S5SbY5 [C2/m, #12]; r2SCAN+rVV10; elastic constant C46: -1.6 GPa
AuCu3-type NpPd3; DFT-r2SCAN; Np 6d orbital occupancy per atom: 2.5; DOS-weighted average of E − E_F over occupied Np 6d states: -3.52 eV; Np 5f orbital occupancy per atom: 4.0; DOS-weighted average of E − E_F over occupied Np 5f states: -1.58 eV; Pd 4d orbital occupancy per atom: 9.2; DOS-weighted average of E − E_F over occupied Pd 4d states: -3.38 eV
InSb2ScSe6 [R3m, #160]; optB88-vdW (remark: doubtful: the gap is so narrow that the bands may be inverted); conduction-band effective mass: 0.43 m0
HfTi8Si15O48 [P1]; r2SCANh; V/N: 11.8 A^3/atom
Ag2ZnZr2F14 [C2/m]; r2SCAN and HSE06; highest polar longitudinal optical phonon frequency: 666 cm-1
La2O4Sr [Pnma, #62]; DFT-r2SCAN; Sr root mean square displacement (1D RMSD) at 298 K: 0.099 angstrom; La root mean square displacement (1D RMSD) at 298 K: 0.077 angstrom; O root mean square displacement (1D RMSD) at 298 K: 0.102 angstrom
Ca5S6Sr [C2/m, #12], Co dopant on a Ca site, site 4h at 0 0.17 0.5; r2SCAN with HSE06 band edges; unpaired-electron count n_unp at a net charge of +2: 1; unpaired-electron count n_unp at a net charge of 0: 3; unpaired-electron count n_unp at a net charge of -1: 2
nitrogen (N) [P-1, #2], +0.75% uniaxial strain along [010]; r2SCAN+D3(BJ); conduction-band effective mass: 1.31 m0
AlMg14Si [P-6m2, #187]; DFT-r2SCAN; Al 3p partial density of states at the Fermi level per eV per Al atom: 0.53; Si 3p partial density of states at the Fermi level per eV per Si atom: 0.67
MnS5Zn4 [Cm, #8]; r2SCAN shifted to the HSE06 gap; n_∞: 2.29; clamped-ion dielectric permittivity ε(∞): 5.22; refractive index n (λ = 589 nm): 2.38; birefringence in the long-wavelength limit: 0.017; optical anisotropy Δn (589 nm): 0.023; Abbe's number: 18
Ca2Ta2O7 [Fd-3m], -4.5% uniaxial strain along [111]; DFT-r2SCAN; theoretical E_gap: 2.68 eV
AuCuO4Y2 [P-6m2, #187]; DFT-r2SCAN; clamped-ion dielectric permittivity ε(∞): 4.89; ionic contribution to the dielectric constant: 5.79; real part of the refractive index: 2.21; optical anisotropy Δn: 0.135; normal-incidence reflectance below the band gap: 0.142; electronic polarizability: 17.1 Å³ per formula unit
Cl2Ni2O3Te [P2_1/m, #11]; r2SCAN+U+rVV10; m_e* at 8° from [101]: 4.5 m0; m_e* at 19° from [10−1]: 6.7 m0; electron effective mass along [010]: 8.0 m0
Mn2CoAl2B2 [Cmmm]; DFT-r2SCAN; elastic constant C11: 328 GPa; elastic constant C12: 101 GPa; elastic constant C13: 52.6 GPa; elastic constant C22: 306 GPa; elastic constant C23: 73.5 GPa; elastic constant C33: 248 GPa
aurous sulfide (Au2S) [Pn-3m, #224], n-type carriers; HSE06+SOC; peak τ-scaled power factor σS²/τ at 300 K: 11 ×10¹⁰ W/(m K² s); peak τ-scaled power factor σS²/τ at 600 K: 37 ×10¹⁰ W/(m K² s); peak τ-scaled power factor σS²/τ at 900 K: 70 ×10¹⁰ W/(m K² s)
silicon dioxide (SiO2) [C2/c, #15]; DFT-r2SCAN; Si 3p orbital occupancy per atom: 0.9; DOS-weighted average of E − E_VBM over occupied Si 3p states: -4.53 eV; O 2p orbital occupancy per atom: 5.2; DOS-weighted average of E − E_VBM over occupied O 2p states: -2.64 eV
monoclinic Nb2O5 (100)/cubic LaAlO3 (110) interface; r2SCAN+rVV10; separation work: 1.24 J/m²; shortest distance across the interface: 1.93 angstrom; potential step due to the interface dipole: 1.18 eV
As3Be2PSn2 [C2, #5], O dopant on an As site, site 4c at 0.25 0.74 0.7, in the growth that favours it most; r2SCAN with HSE06 band edges (remark: further charges may be stable); defect formation energy with E_F halfway between the VBM and CBM: 3.17 eV
CoFe2NPt [P4/mmm, #123]; DFT-r2SCAN; avg. Bader vol. (Fe): 9.3 Å3; avg. Bader vol. (Co): 9.7 Å3; avg. Bader vol. (Pt): 19.8 Å3; avg. Bader vol. (N): 8.3 Å3
Ge13Os4Y3 [Pm-3n, #223]; DFT-r2SCAN; modulus of elasticity in shear: 72.9 GPa; Young's modulus E: 184 GPa; Poisson's ratio: 0.26; density: 8.90 g/cm^3; K: 128 GPa; universal elastic anisotropy index: 0.05
Ca3S2Te [P-3m1, #164]; HSE06+SOC; Seebeck coefficient S of the undoped material at 900 K: -324 μV K⁻¹
Cr2IrRh [Pmmm, #47]; r2SCAN+SOC; μ_orb of Cr (spins ∥ a): 0.023 μ_B; m_orb(Cr) for M ∥ c: 0.025 μ_B
CrGeVO6 [P42nm]; r2SCAN+U; largest phonon frequency in the Brillouin zone: 822 cm-1; centroid of the phonon DOS: 422 cm-1; Debye temperature Θ_D based on the mean phonon frequency ⟨ω⟩: 810 K; width of the largest phonon bandgap: 0 cm-1; zero-point vibrational energy: 78.5 meV atom⁻¹; constant-volume specific heat capacity at 298 K: 0.583 J g⁻¹ K⁻¹
Cu2HgSSe3Sn [Cm, #8], Fe dopant on a Sn site, in the growth that favours it most; r2SCAN with HSE06 band edges (remark: further charges may be stable); defect formation energy with E_F halfway between the VBM and CBM: 0.98 eV
Cd3SnS2Se2 [Cmmm]; mTASK; density of electronic states g(E) within roughly 0.2 eV on either side of the Fermi level: 0.081 states/eV per atom
Cu3Ni [R-3m, #166]; DFT-HSE06; theoretical E_gap: 0.00 eV; vs lab value: Cu0.75Ni0.25 (alloy, Fm-3m): band gap 0 eV (metallic, no gap)
hafnium germanate (HfGeO4) [I4_1/amd, #141]; DFT-PBEsol; V/N: 11.6 A^3/atom; vs lab value: HfGeO4 (I41/a): volume 10.34 Å³/atom (diffraction)
Na3AgTe [P63/m]; SevenNet-l3i5 (machine-learned potential); lowest q = 0 optical phonon frequency ν_opt (minus sign if imaginary): -33.33 cm-1
Mn2Zn3Zr [P4/mmm, #123], -3% biaxial strain in the (001) plane, other dimensions held; DFT-PBEsol; net spin moment: 0.00 μB/atom
Hf2NZn(010) surface [Cmcm, #63]; DFT-r2SCAN; WF: 4.66 eV
Ge3Ta5 [I4/mcm, #140]; DFT-r2SCAN; interband ε_2 at 0.5 eV: 71; interband ε_2 at 0.75 eV: 44; interband ε_2 at 1 eV: 37; interband ε_2 at 1.25 eV: 29; interband ε_2 at 1.5 eV: 24; interband ε_2 at 2 eV: 25
AgAl2Cu2 [P4/mbm, #127], neutral missing Cu atom, 40-atom cell, from the pure elements; BLYP (remark: doubtful: it includes the strain energy of another functional's geometry); ΔE_f: -0.19 eV